First-principles data

Compound & Symmetry & System & lab value & Method & Remark & Result \\
\hline
amorphous Ti42Bi33Nb25 oxide & - & - & - & r2SCAN+rVV10 & a learned potential made the glass & vibrational entropy at 300 K 2.56 k_B per atom; zero-point energy 66.4 meV atom⁻¹ \\
cubic CaAg$_{2}$La & Fm-3m & - & - & DFT-PBEsol & - & softest optical mode frequency at q = 0 (negative if unstable) 59.24 cm-1; linear CTE α$_{avg}$ (300 K) 15.48 10⁻⁶/K; thermodynamic Grüneisen parameter γ$_{th}$ at 300 K 1.502; C$_{p}$ at 300 K 101.88 J/(mol K); entropy at 298.15 K 192.56 J/(mol K) \\
monoclinic Pt$_{3}$AgRu$_{4}$ & P2/m & - & - & PBEsol+DMFT & - & Sommerfeld coefficient γ 26.096 mJ/(mol K²) \\
tetragonal FePdAl$_{2}$(110) slab & P4/mmm & 6.2 Å thick film & - & PBEsol+DMFT & - & Sommerfeld coefficient γ 21.868 mJ/(mol K²) \\
monoclinic Zr$_{2}$Co$_{2}$Ge & C2/c & - & - & DFT-r2SCAN & - & hull distance 111 meV atom⁻¹; E$_{coh}$ 5.37 eV per atom; density of states at the Fermi energy 0.78 per eV per atom; Sommerfeld constant without mass enhancement 9.15 mJ/(mol K²); ρ 7.85 g cm⁻³ \\
Gd2Cr2C3 & C2/m & - & - & DFT-r2SCAN & - & hull distance 10 meV atom⁻¹; E$_{coh}$ 5.69 eV per atom; density of states at the Fermi energy 0.54 per eV per atom; Sommerfeld constant without mass enhancement 8.89 mJ/(mol K²); ρ 7.82 g cm⁻³ \\
AuSn in which Co and Pb respectively replace 3 of 10 Au and 5 of 10 Sn atoms & - & - & - & DFT-r2SCAN & it fails the test of stability & excess volume relative to the pure elements -0.247 %; energy of formation ΔE$_{f}$ -0.0214 eV/atom; energy above competing phases 0.099 eV/atom \\
orthorhombic Zr$_{2}$V$_{3}$Co & Amm2 & - & - & DFT-r2SCAN & - & hull distance 32 meV atom⁻¹; E$_{coh}$ 5.10 eV per atom; density of states at the Fermi energy 0.92 per eV per atom; Sommerfeld constant without mass enhancement 13.02 mJ/(mol K²); ρ 6.89 g cm⁻³ \\
EuZn2Sn2 & P4/nmm & - & - & DFT-r2SCAN & - & hull distance 13 meV atom⁻¹; E$_{coh}$ 2.73 eV per atom; density of states at the Fermi energy 0.20 per eV per atom; Sommerfeld constant without mass enhancement 2.35 mJ/(mol K²); ρ 7.30 g cm⁻³; formation energy with SOC -0.397 eV per atom \\
orthorhombic Nb$_{5}$Fe$_{6}$Al & Immm & - & - & DFT-r2SCAN & - & hull distance 102 meV atom⁻¹; E$_{coh}$ 5.33 eV per atom; density of states at the Fermi energy 0.71 per eV per atom; Sommerfeld constant without mass enhancement 20.0 mJ/(mol K²); ρ 8.09 g cm⁻³ \\
CHKN2 & P212121 & - & - & r2SCAN+rVV10 & - & isochoric heat capacity C$_{V}$ at T = 50 K 24.0 J/(mol K); isochoric heat capacity C$_{V}$ at T = 100 K 47.5 J/(mol K); isochoric heat capacity C$_{V}$ at T = 200 K 66.5 J/(mol K); isochoric heat capacity C$_{V}$ at T = 298 K 77.5 J/(mol K); isochoric heat capacity C$_{V}$ at T = 600 K 97.0 J/(mol K); isochoric heat capacity C$_{V}$ at T = 1000 K 108.5 J/(mol K) \\
monoclinic Lu$_{2}$MgTaO$_{5}$N & P2$_{1}$ & - & - & r2SCAN, harmonic, at constant volume & - & C$_{V}$(298 K) from r2SCAN harmonic phonons 192 J/(mol K) \\
Ca3Ni2Pt7 & R-3m & - & - & DFT-r2SCAN & - & hull distance 23 meV atom⁻¹; E$_{coh}$ 5.38 eV per atom; density of states at the Fermi energy 0.47 per eV per atom; Sommerfeld constant without mass enhancement 13.2 mJ/(mol K²); ρ 12.64 g cm⁻³; formation energy with SOC -0.752 eV per atom \\
orthorhombic NiCuIn & Imma & P = 4.5 GPa & - & PBEsol+DMFT & - & Sommerfeld coefficient γ 5.271 mJ/(mol K²) \\
BaAg2GeS4 & I222 & - & - & DFT-r2SCAN & - & vibrational contribution to the entropy at 50 K 56.0 J/(mol K); vibrational contribution to the entropy at 100 K 127.2 J/(mol K); vibrational contribution to the entropy at 200 K 231.2 J/(mol K); vibrational contribution to the entropy at 298 K 302.4 J/(mol K); vibrational contribution to the entropy at 600 K 436.0 J/(mol K); vibrational contribution to the entropy at 1000 K 536.8 J/(mol K) \\
monoclinic Bi$_{5}$In$_{2}$O$_{12}$ & C2/m & - & - & DFT-r2SCAN & - & hull distance 85 meV atom⁻¹; E$_{coh}$ 3.92 eV per atom; density of states at the Fermi energy 0.22 per eV per atom; Sommerfeld constant without mass enhancement 9.7 mJ/(mol K²); ρ 8.86 g cm⁻³; formation energy with SOC -1.145 eV per atom \\
monoclinic Ba(ClO$_{3}$)$_{2}$·H$_{2}$O & C2/c & - & heat capacity 51 cal/(mol K) for Ba(ClO3)2(H2O)1 (289 to 320 K, mean over range) & DFT-r2SCAN & - & isochoric heat capacity C$_{V}$ at T = 50 K 61 J/(mol K); isochoric heat capacity C$_{V}$ at T = 100 K 115 J/(mol K); isochoric heat capacity C$_{V}$ at T = 200 K 167 J/(mol K); isochoric heat capacity C$_{V}$ at T = 298 K 200 J/(mol K); isochoric heat capacity C$_{V}$ at T = 600 K 250 J/(mol K); isochoric heat capacity C$_{V}$ at T = 1000 K 271 J/(mol K) \\
Ba4InGe & P-1 & - & - & DFT-r2SCAN & - & hull distance 52 meV atom⁻¹; E$_{coh}$ 2.89 eV per atom; density of states at the Fermi energy 0.30 per eV per atom; Sommerfeld constant without mass enhancement 4.32 mJ/(mol K²); ρ 4.66 g cm⁻³ \\
monoclinic U$_{3}$Ta$_{2}$NbC$_{6}$ & C2/m & - & - & DFT-r2SCAN & - & hull distance 0.0 meV atom⁻¹; E$_{coh}$ 7.62 eV per atom; density of states at the Fermi energy 0.70 per eV per atom; Sommerfeld constant without mass enhancement 19.9 mJ/(mol K²); ρ 13.24 g cm⁻³; formation energy with SOC -0.618 eV per atom \\
orthorhombic MoPd$_{2}$Ge$_{3}$ & Pmc2$_{1}$ & - & - & DFT-r2SCAN & - & hull distance 10 meV atom⁻¹; E$_{coh}$ 4.57 eV per atom; density of states at the Fermi energy 0.29 per eV per atom; Sommerfeld constant without mass enhancement 4.14 mJ/(mol K²); ρ 9.23 g cm⁻³ \\
orthorhombic Cu$_{5}$Zn$_{6}$ & Immm & - & - & DFT-r2SCAN & - & hull distance 37 meV atom⁻¹; E$_{coh}$ 2.65 eV per atom; density of states at the Fermi energy 0.29 per eV per atom; Sommerfeld constant without mass enhancement 7.5 mJ/(mol K²); ρ 8.23 g cm⁻³ \\
wurtzite GaAs & - & - & GaAs (F-43m): heat capacity 46.2 J/(mol K) (298.15 K, evaluated compilation) & DFT-r2SCAN & - & isochoric heat capacity C$_{V}$ at T = 50 K 13.2 J/(mol K); isochoric heat capacity C$_{V}$ at T = 100 K 29.2 J/(mol K); isochoric heat capacity C$_{V}$ at T = 200 K 42.6 J/(mol K); isochoric heat capacity C$_{V}$ at T = 298 K 46.4 J/(mol K); isochoric heat capacity C$_{V}$ at T = 600 K 49.0 J/(mol K); isochoric heat capacity C$_{V}$ at T = 1000 K 49.6 J/(mol K) \\
double perovskite Sr$_{2}$CrOsO$_{6}$ & R-3 & - & - & r2SCAN+U & - & vibrational contribution to the entropy at 50 K 13 J/(mol K); vibrational contribution to the entropy at 100 K 55 J/(mol K); vibrational contribution to the entropy at 200 K 142 J/(mol K); vibrational contribution to the entropy at 298 K 214 J/(mol K); vibrational contribution to the entropy at 600 K 367 J/(mol K); vibrational contribution to the entropy at 1000 K 489 J/(mol K) \\
monoclinic Mg$_{17}$AuAl$_{11}$ & Cm & - & - & DFT-r2SCAN & - & hull distance 5 meV atom⁻¹; E$_{coh}$ 2.55 eV per atom; density of states at the Fermi energy 0.32 per eV per atom; Sommerfeld constant without mass enhancement 22.0 mJ/(mol K²); ρ 2.66 g cm⁻³; formation energy with SOC -0.072 eV per atom \\
Pd5Sn & C2/m & - & - & DFT-r2SCAN & - & hull distance 0.0 meV atom⁻¹; E$_{coh}$ 4.31 eV per atom; density of states at the Fermi energy 0.55 per eV per atom; Sommerfeld constant without mass enhancement 7.74 mJ/(mol K²); ρ 11.54 g cm⁻³; formation energy with SOC -0.349 eV per atom \\
orthorhombic TiPdSi(010) slab & Pnma & 5.6 Å thick film & - & PBEsol+DMFT & - & Sommerfeld coefficient γ 10.449 mJ/(mol K²) \\
tetragonal ordered RhIn$_{0.5}$Ga$_{0.5}$ & P4/mmm & - & - & DFT-r2SCAN & - & hull distance 9 meV atom⁻¹; E$_{coh}$ 4.65 eV per atom; density of states at the Fermi energy 0.30 per eV per atom; Sommerfeld constant without mass enhancement 1.44 mJ/(mol K²); ρ 10.81 g cm⁻³ \\
CoInCrS3 & P21/m & - & - & DFT-r2SCAN & - & hull distance 153 meV atom⁻¹; E$_{coh}$ 3.88 eV per atom; density of states at the Fermi energy 0.14 per eV per atom; Sommerfeld constant without mass enhancement 1.92 mJ/(mol K²); ρ 4.50 g cm⁻³ \\
trigonal InAl$_{5}$N$_{6}$ & P31m & - & - & DFT-r2SCAN & - & softest optical mode frequency at q = 0 (negative if unstable) 177.7 cm-1; linear CTE α$_{avg}$ (300 K) 3.163 10⁻⁶/K; thermodynamic Grüneisen parameter γ$_{th}$ at 300 K 0.807; C$_{p}$ at 300 K 188.9 J/(mol K); entropy at 298.15 K 138.7 J/(mol K) \\
Ta5VMo4 & P4/mmm & - & - & DFT-r2SCAN & - & hull distance 29 meV atom⁻¹; E$_{coh}$ 6.86 eV per atom; density of states at the Fermi energy 0.75 per eV per atom; Sommerfeld constant without mass enhancement 17.7 mJ/(mol K²); ρ 13.41 g cm⁻³; formation energy with SOC -0.166 eV per atom \\
cubic Li$_{2}$PtSb & F-43m & - & - & DFT-PBEsol & - & softest optical mode frequency at q = 0 (negative if unstable) 121.2 cm-1; linear CTE α$_{avg}$ (300 K) 16.81 10⁻⁶/K; thermodynamic Grüneisen parameter γ$_{th}$ at 300 K 1.883; C$_{p}$ at 300 K 92.60 J/(mol K); entropy at 298.15 K 126.40 J/(mol K) \\
cubic Ce$_{3}$Sn & Pm-3m & - & Sommerfeld coefficient 664 mJ/(mol K²) (the magnetic part of C/T, at 0.4 K, from the heat capacity, on a polycrystal) & DFT-r2SCAN & - & hull distance 0.0 meV atom⁻¹; E$_{coh}$ 4.32 eV per atom; density of states at the Fermi energy 1.44 per eV per atom; Sommerfeld constant without mass enhancement 13.56 mJ/(mol K²); ρ 7.73 g cm⁻³; formation energy with SOC -0.516 eV per atom \\